Calculated properties

compound  space group  system  measured  method  result
Li3Au  Fm-3m  +3% uniaxial strain along [001], other dimensions held  -  DFT (LDA)  density of states within about 0.2 eV of the Fermi level 0.329 states/eV per atom; mean Fermi velocity 7.254 10⁵ m/s; energy relative to the unstrained cell 1.674 meV/atom; uniaxial stress, positive in tension 1.183 GPa
Ba7(CN2)3F8  C2/m  -  -  DFT (r2SCAN)  formation energy -2.55 eV per atom
B1 niobium(IV) carbide  -  -  band gap 0 eV (a metal, no gap)  DFT (r2SCAN)  calculated band gap 0.00 eV
CuAlO2 doped to 10^16 cm⁻³ with lithium and prepared at a growth temperature of 800 °C, a copper share of 0 and an anion share of 0.25  -  -  -  Ours   (r²SCAN)  log10 of the holes per cm³ 17.34; log10 of the solubility per cm³ 18.02; supersaturation -0.432 eV
LuAg2Zn  Fm-3m  -  -  DFT (r2SCAN)  formation energy -0.20 eV per atom
MgAu3  Pm-3m  -  -  DFT (r2SCAN)  formation energy -0.39 eV per atom
Sn3AsBr3  R3m  -  -  DFT (r2SCAN)  electronic permittivity by r2SCAN 12.79
ZnMoCl4  Cm  -  -  r²SCAN+U+rVV10  density 3.31 g/cm³; energy above competing phases 94 meV/atom
RbKLuF5  C2/m  -  -  DFT (r2SCAN)  electronic permittivity 2.10
RbK2PtGe4  Pmmn  wavelength: 633, thickness: 10  -  r²SCAN+rVV10, from the optical spectrum  plasma energy of the free electrons 3.13 eV
B2 TiAl  Pm-3m  -  TiAl (phase not stated): band gap 0 eV (metallic, no gap)  DFT (PBE)  calculated band gap 0.00 eV
ScTiBeSi2  Cmcm  -  -  DFT (r2SCAN)  net magnetic moment 0.00 μB per atom
FeI2  P-3m1  double counting: following, kelvin: 600  -  PBEsol+DMFT at 600 K with no U on the anions, paramagnetic  paramagnet's gap by DMFT 2.4 eV; paramagnet's largest lasting local moment along one axis by DMFT 3.8 μB; largest instantaneous local moment along one axis by DMFT 3.87 μB
LaSeI  Pmmn  -  -  DFT (PBE)  volume 46.5 Å³ per atom
HgAs2O6  P-31m  -  volume 11.28 Å³/atom (293 K, diffraction)  revTPSS  volume 11.8 Å³ per atom
HgZn2S3  P3m1  -  -  PET-OMAD-S (machine-learned potential)  lowest optical phonon at the zone centre (negative if imaginary) 33.66 cm⁻¹